{"formula": "BiZnF6", "sg": "P4/m", "xc": "r²SCAN+rVV10", "optical transmission window width above the lowest-energy plasmon [eV]": 5.24, "width of the energy window where the principal components of Re ε differ in sign [eV]": 0.46, "chroma C*": 20, "lightness L*": 34, "redness (a*)": 5, "b* value": 20}
{"formula": "O4SZn", "sg": "F-43m, No. 216", "xc": "DFT-HSE06", "formation energy [eV/atom]": -1.5, "experiment": "O4SZn (orthorhombic, Pnma): formation enthalpy -980 kJ/mol"}
{"formula": "CaN2", "sg": "I4/mmm, No. 139", "xc": "DFT-r2SCAN", "highest Γ-point phonon frequency without LO–TO splitting [cm⁻¹]": 1525, "min. optical phonon freq. [cm⁻¹]": 246, "root mean square phonon frequency ω_rms [cm⁻¹]": 549}
{"formula": "Cs3O6Te2Tl", "sg": "Cm, No. 8", "xc": "DFT-HSE06", "volume [Å^3/atom]": 26}
{"formula": "Au2Cs2Sn", "sg": "I-42d, No. 122", "xc": "DFT-r2SCAN", "net magnetization [Bohr magnetons per atom]": 0.0}
{"formula": "Li5CuS3", "sg": "Amm2", "xc": "DFT-HSE06", "net magnetization [Bohr magnetons per atom]": 0.0}
{"formula": "O2PdRh", "sg": "P63/mmc, No. 194", "xc": "DFT-r2SCAN", "minimum plasma energy ħω_p over all directions [eV]": 0.36, "maximum plasma frequency over all directions [eV]": 4.06, "square root of the Fermi-surface average of v_F² [10⁵ m/s]": 5.82, "electron mean free path–resistivity product λρ_0 [10⁻¹⁶ Ω m²]": 25.9, "minimum ρλ over the transport axes [10⁻¹⁶ Ω m²]": 17.3, "current spin polarization (I_maj − I_min)/(I_maj + I_min) [%]": 0.0}
{"formula": "ZrSSe", "sg": "P3m1", "xc": "optB88-vdW", "calculated direct gap Eg,dir [eV]": 1.184}
{"formula": "La2LiNiO5", "sg": "Ima2, No. 46", "xc": "DFT-r2SCAN", "formation energy [eV/atom]": -2.7}
{"formula": "Cu4S7Sc2Zn2", "sg": "P3m1, No. 156", "xc": "DFT-r2SCAN", "mass density [g/cm³]": 4.37, "E_coh [eV/atom]": 4.21, "electronic density of states at the Fermi level N(EF) [per eV per atom]": 0.218}
{"formula": "ZrCoGeH", "sg": "P4/nmm", "xc": "PBEsol with the coupling to phonons", "Sommerfeld coefficient [mJ/(mol K²)]": 5.30}
{"formula": "ordered Hf0.5Zr0.5S2(100) slab", "sg": "I-4m2, No. 119", "case": "t_film = 5.1 Å", "xc": "HSE06@PBE", "calculated band gap Eg [eV]": 2.4}
{"formula": "TlInCl6", "sg": "C2", "xc": "r²SCAN+rVV10", "net magnetization [Bohr magnetons per atom]": 0.0}
{"formula": "alpha-Sn", "sg": "Fd-3m, No. 227", "xc": "GFN1-xTB (tight binding)", "volume [Å^3/atom]": 34, "experiment": "volume 34.19 Å³/atom (diffraction)"}
{"formula": "Br3H4In2N", "sg": "P-42m, No. 111", "xc": "DFT-r2SCAN", "formation energy [eV/atom]": -0.6}
{"formula": "hexagonal Pd2Ge", "sg": "P-62m", "xc": "DFT-PBE", "mass density [g/cm³]": 10.26, "energy above the convex hull of competing phases [meV per atom]": -71, "E_coh [eV/atom]": 4.25, "electronic density of states at the Fermi level N(EF) [per eV per atom]": 0.23, "experiment": "density 10.69 g/cm³ (Fe2P type, X-ray density)"}
{"formula": "AlN2Ta", "sg": "P3m1, No. 156", "xc": "r²SCAN+D3(BJ)-ATM", "electronic density of states near the Fermi level (within about 0.2 eV) [states/eV per atom]": 0.481, "average Fermi velocity [10⁵ m/s]": 3.047, "polarization-averaged intraband plasma energy [eV]": 3.506, "ħω_p,ab [eV]": 3.369, "intraband plasma energy for polarisation parallel to the c axis [eV]": 3.767, "⟨ρλ⟩ (orientational average) [10⁻¹⁶ Ω m²]": 13.95}
{"formula": "LuZn3", "sg": "Cmcm, No. 63", "xc": "DFT-r2SCAN", "net magnetization [Bohr magnetons per atom]": 0.0}
{"formula": "MgN2Ta", "sg": "P63/mmc, No. 194", "xc": "r²SCAN, from the optical spectrum", "Drude plasma energy ħω_p [eV]": 2.66}
{"formula": "Al3Ca2Si", "sg": "P-6m2, No. 187", "xc": "DFT-r2SCAN", "net magnetization [Bohr magnetons per atom]": 0.0}
{"formula": "H2P2Si", "sg": "Fdd2, No. 43", "xc": "DFT-r2SCAN", "volume [Å^3/atom]": 16}
{"formula": "CdCl2", "case": "two-dimensional (2D) nanosheet, parallel bilayer, Cl-on-Cl stacking", "xc": "PET-OMAD-S+D3(BJ) (machine-learned potential)", "bilayer E_bind per unit area [J/m^2]": 0.168}
{"formula": "AlCl4Cs", "sg": "I-4, No. 82", "xc": "r²SCAN+rVV10", "frequency of the most intense infrared-active mode [cm⁻¹]": 491, "IR intensity of the strongest mode [km/mol per formula unit]": 594, "volume-normalized sum of all IR mode intensities [km/mol per Å³]": 5.72, "highest Γ-point phonon frequency without LO–TO splitting [cm⁻¹]": 491, "experiment": "AlCl4Cs (Pnma): highest zone-centre phonon 503 cm⁻¹ (Raman)"}
{"formula": "N2SiZn", "sg": "R3m, No. 160", "xc": "DFT-PBEsol", "min. optical phonon freq. at Γ (imag. as negative) [cm⁻¹]": 163.5}